DFT results

Task: estimate the r2SCAN+U result for SrMgCo(PO4)2 (P-1).
Answer: absolute value of the nuclear quadrupole coupling constant of magnesium 9.59 MHz, highest Mg NQR frequency 2.79 MHz, zz component of the Co electric-field-gradient tensor in its principal axis system 8.70 ×10²¹ V/m², EFG asymmetry parameter η at the Co site 0.99, absolute value of the nuclear quadrupole coupling constant of cobalt 88.4 MHz and highest Co NQR frequency 16.9 MHz

Q: What does DFT-r2SCAN give for Hf5Ni2Ir intermetallic (I4/mcm)?
A: The width of the photon-energy range with hyperbolic dispersion is 0.00 eV and the ⟨ε2^inter⟩ (800–2500 nm) is 48.

Task: estimate the r2SCAN+SOC result for the B2 thorium monoantimonide(110) surface (10.8 Å thick layer).
Answer: D(E) averaged from about 0.2 eV below to about 0.2 eV above EF 0.871 states/eV per atom

Q: What does optB88-vdW give for hexagonal lanthanum oxysulfide (P-3m1)?
A: The atomic volume is 19.8 Å^3/atom.
As measured, it has a volume of 19.70 Å³/atom (diffraction).

Q: What does r2SCAN + spin-orbit coupling give for electron transport in KSbP2S6 (P2_1)?
A: The Seebeck coefficient α for a doping density of 1e+18/cm³ at 600 K is -711 μV K⁻¹, the Seebeck coefficient α for a doping density of 1e+19/cm³ at 600 K is -512 μV K⁻¹, the Seebeck coefficient α for a doping density of 1e+20/cm³ at 600 K is -314 μV K⁻¹ and the Seebeck coefficient α for a doping density of 1e+21/cm³ at 600 K is -116 μV K⁻¹.

Q: What does r2SCAN+rVV10 give for Cs3SbS4·H2O (P21/c)?
A: The zz component of the Sb electric-field-gradient tensor in its principal axis system is 1.14 ×10²¹ V/m², the EFG asymmetry parameter η at the Sb site is 0.89, the absolute value of the nuclear quadrupole coupling constant of antimony is 14.9 MHz, the highest Sb NQR frequency is 4.01 MHz, the zz component of the O electric-field-gradient tensor in its principal axis system is -13.2 ×10²¹ V/m² and the EFG asymmetry parameter η at the O site is 0.84.

Q: What does PET-OMat-S (machine-learned potential) give for Sr2Rh2Fe intermetallic (Immm) (remark: not the ground state)?
A: The atomic volume is 22.6 Å^3/atom.

Q: What does r2SCAN, against HSE06's band edges give for a Re(C) center in B4C (boron carbide) (Cm)?
A: The defect donor level below the conduction band edge is 2.23 eV, the acceptor ionisation energy (EA − EV) is 1.93 eV and the energy separation between the deepest defect level and the nearest band edge is 1.87 eV.

Q: What does DFT-HSE06 give for a B(Si) center in 4H-silicon carbide (remark: shallow levels aren't counted)?
A: The most positive stable charge state is 0 e and the lowest charge at which the defect is stable is -1 e.

Task: estimate the DFT-r2SCAN result for ZnIn2GeO6 (R3).
Answer: atomic volume 11.2 Å^3/atom

Task: estimate the DFT-HSE06 result for the (101) surface of La4PdNi (P4/mcc) (4.7 Å film).
Answer: D(E) averaged from about 0.2 eV below to about 0.2 eV above EF 1.027 states/eV per atom

Task: estimate the DFT-r2SCAN result for Ca2Ni2Ga intermetallic (Immm).
Answer: unscreened plasma energy of the conduction electrons 4.08 eV, minimum Drude plasma frequency over polarization directions 2.35 eV, position of the lowest plasmon resonance 11.74 eV, localised surface plasmon Q factor (−ε1/ε2) for 633 nm light 0.24, fraction of incident sunlight absorbed by an opaque specimen 40 % and visible light transmittance of a 10 nm film 33 %

Task: estimate the DFT-r2SCAN result for V2MnRh (P4/mmm).
Answer: saturation magnetization 0.26 T and spin polarization at the Fermi level 27 %

Task: estimate the DFT-r2SCAN result for YPd5Ga intermetallic (P4/mmm).
Answer: plasma frequency 4.33 eV, Fermi velocity vF (rms) 6.47 ×10⁵ m/s, bulk resistivity × electron mean free path 17.7 ×10⁻¹⁶ Ω m², ħω_p,min 4.27 eV, largest principal plasma frequency 4.36 eV and figure of merit ρλ along the optimal transport axis 17.2 ×10⁻¹⁶ Ω m²

Task: estimate the DFT-HSE06 result for B2NP (Pmn21).
Answer: theoretical bandgap energy 1.22 eV

Task: estimate the r2SCAN+rVV10 result for AmSe2Br2 (C2/m).
Answer: theoretical SOC-corrected band gap 0.00 eV

Q: What does optB86b-vdW give for MoAl4 (Cm)?
A: The D(E) averaged from about 0.4 eV below to about 0.4 eV above EF is 0.370 states/eV per atom.

Task: estimate the DFT-HSE06 result for the sodium strontium arsenide NaSrAs (P-62m).
Answer: theoretical bandgap energy 1.61 eV

Task: estimate the DFT-r2SCAN result for ScZrSi2Sb2 (P4mm) (remark: without LO-TO splitting).
Answer: highest-frequency Γ mode without LO–TO splitting 308 cm-1

Task: estimate the DFT-r2SCAN result for a Sb(Ta) center in lanthanum tantalum oxide LaTa4O12 (Im-3m) (site fraction 1/8).
Answer: unit cell dimension a 7.871 angstrom, ⟨d⟩ from the doped site to its 6 NNs 1.969 angstrom and relative change in mean atomic volume -0.345 %

Task: estimate the DFT-r2SCAN result for Ti2PdPt (P4/mmm) (remark: metallic, and in good metals electrons carry most of the heat).
Answer: electronic thermal conductivity from the Wiedemann–Franz law at 300 K 33 W m⁻¹ K⁻¹, Pugh ratio (K/G) 2.39, compressional wave velocity 5.22 km s⁻¹, transverse sound velocity 2.70 km s⁻¹, mean sound speed 3.03 km s⁻¹, Debye temperature θD 362 K and minimal lattice thermal conductivity (k_min) 0.96 W m⁻¹ K⁻¹

Q: What does r2SCAN+rVV10 give for the rubidium potassium protactinium sulfide RbK2PaS4 (P2/m)?
A: The formation energy is -1.69 eV/atom.

Task: estimate the DFT-r2SCAN result for Sc3Fe8Al intermetallic (R3m).
Answer: zz component of the Al electric-field-gradient tensor in its principal axis system 0.17 ×10²¹ V/m², EFG asymmetry parameter η at the Al site 0.00, absolute value of the nuclear quadrupole coupling constant of aluminum 0.611 MHz and highest Al NQR frequency 0.183 MHz

Task: estimate the r2SCAN+rVV10 result for Sr3OTe2 (C2/c).
Answer: formation energy relative to the convex hull 53 meV atom⁻¹, cohesive energy of the solid 4.60 eV/atom, crystallographic density Dx 4.69 g/cm^3 and heat of formation with spin-orbit effects included -2.316 eV/atom